Q: What does DFT-PBE give for LaB4 (P4/mbm)?
A: The volume is 11.2 Å³ per atom.
When LaB4 (P4/mbm) is measured, the volume is 11.21 Å³/atom (diffraction).

Task: estimate the DFT-r2SCAN result for tetragonal TlBaAg₂Te₄ (I4mm, #107).
Answer: shear modulus 15 GPa and Young's modulus 39 GPa